First-principles data

compound  symmetry  system  theory  result  measured
TaInTl2S4  I-42m  -  r2SCAN+rVV10  formation energy -0.7 eV/atom  -
SnGaSrH  P3m1  under uniaxial strain of +4.5% in the [0001] direction, other dimensions fixed  HSE06@PBE  calculated band gap 0.9 eV  -
ytterbium oxychloride  R-3m  -  r2SCAN+U  energy of the trivalent state above the divalent one -2.79 eV per ion; shrinkage in volume from the divalent to the trivalent state 2.2 %  -
delafossite copper gallium oxide  -  -  HSEsol  calculated band gap 2.4 eV  band gap 2.55 eV (powder, optical absorption)
Al15V3Ta2  I4/mmm  -  DFT (PBE)  density 5.01 g/cm³; energy above competing phases 4 meV/atom; cohesive energy 4.49 eV/atom; states at Fermi level 0.20 per eV per atom  -
chalcopyrite CaGeN2  -  -  r2SCAN meta-GGA  static dielectric constant 15  -
Ta5Si2Sb  I4/mcm  -  r2SCAN+rVV10  calculated band gap 0.0 eV  -
ordered YGa0.5Al0.5N2  Cm  -  HSE06@PBE  calculated band gap 2.4 eV  -
niobium carbide  P-6m2  using the NbN cell parameters  DFT (PBEsol)  density of states within about 0.2 eV of the Fermi level 0.709 states/eV per atom; mean Fermi velocity 4.171 10⁵ m/s; Drude plasma energy (mean over directions) 5.892 eV; Drude plasma energy (in the basal plane) 5.893 eV; Drude plasma energy (along c) 5.889 eV; resistivity times mean free path, ρλ (mean over directions) 6.695 10⁻¹⁶ Ω m²  -
ZrHf2S6  C2/m  atomically thin sheet, 2-layer slab  vdW-DF-C09  cleavage energy 0.5 J/m2  -
Se-doped Al36Ga12N48  -  -  VASP (PBEsol, Makov-Payne)  (+/−) depth -0.519 eV; correlation energy U 1.14 eV  -
Sn2Ni2Sm  P2_1/m  -  DFT (PBE)  formation energy -0.5 eV/atom  -